formula, symmetry, case, expt., theory, remark, result
tetragonal CoIr5Ga4, "P4/mmm, tetragonal", -, -, DFT-r2SCAN, -, asymmetry parameter of the electric field gradient at Co 0.00
trigonal CaAgMnCl6, "P-31c, trigonal", -, -, r²SCAN+U, -, theoretical width of the forbidden gap in the insulating spin sub-band 3.98 eV
lawrencite (FeCl2), -, -, ordered moment = 4.5 μB (for Fe), DFT-HSE06, -, spin moment at the Fe site 3.62 μ_B
monoclinic Ba2GdMoO6, "C2/m, monoclinic", -, -, r²SCAN+U shifted to the HSE06 gap, -, long-wavelength index of refraction 2.21; high-frequency dielectric constant 4.88; real refractive index (589 nm) 2.31; birefringence Δn at long wavelengths 0.056; birefringence value (Δn) at λ = 589 nm 0.052; direct absorption onset at α = 1 μm⁻¹ 2.57 eV
trigonal CdFe2I2Br6, "P-3, trigonal", -, -, r²SCAN+U+rVV10, -, V_zz(Cd) -0.177 ×10²¹ V/m²; asymmetry parameter of the electric field gradient at Cd 0.00; V_zz(Fe) -4.44 ×10²¹ V/m²; asymmetry parameter of the electric field gradient at Fe 0.00; V_zz(I) 22.5 ×10²¹ V/m²; asymmetry parameter of the electric field gradient at I 0.00
Y2ScTe, Amm2, -, -, r²SCAN+rVV10, -, Te 5p orbital occupancy per atom 4.4; band center ε_5p − E_F of occupied Te states -4.57 eV
r-TiAl2, -, "(001) face, slab thickness = 18.1 Å", -, r²SCAN+rVV10, doubtful: it includes the strain energy of another functional's geometry, specific surface energy 1.90 J m-2
tetragonal MgAuZn2, "I-4m2, tetragonal", -, -, DFT-r2SCAN, -, plasma frequency 7.65 eV; r.m.s. Fermi speed 12.6 ×10⁵ m/s; interconnect figure of merit ρλ 10.9 ×10⁻¹⁶ Ω m²; minimum plasma energy ħω_p 6.87 eV; maximum plasma frequency 8.02 eV; resistivity–mean free path product along the best axis 10.3 ×10⁻¹⁶ Ω m²
non-crystalline O66.67Si33.33, -, titanium interstitial defect (Ti(i)), -, DFT-HSE06, this method missed its lab check; a learned potential made the glass; HSE06 spreads holes too much in silica, σ[ε_vert(+2→+1) − E_VBM] over sites 0.29 eV; σ[ε_vert(+1→+2) − E_VBM] over sites 0.33 eV; σ[ε_vert(0→+1) − E_VBM] over sites 0.30 eV
non-crystalline ZrO2-La2O3 (molar ratio 87.6:12.4), -, -, -, r²SCAN+rVV10, a learned potential made the glass, "κ_min (Cahill-Pohl, 300 K) 0.97 W/m·K; Cahill minimum lattice thermal conductivity κ_min at high temperature 1.1 W/m·K; v_L 5.43 km/s; transverse elastic wave velocity 2.81 km/s"
orthorhombic MgTa2S4, "Imm2, orthorhombic", T = 300 K, -, DFT-r2SCAN, -, "median group velocity of heat-carrying phonons along the direction of highest thermal conductivity 2.6 km/s; median τ_ph (heat carriers, highest-κ direction) 21 ps"
F-43m TiPtGe(100) on P4/nmm NaMgAs(001), -, -, -, r²SCAN+rVV10, -, ideal work of separation (W_sep) 1.09 J m-2; minimum atom–atom distance between film and substrate 2.66 angstrom; interfacial dipole 3.12 eV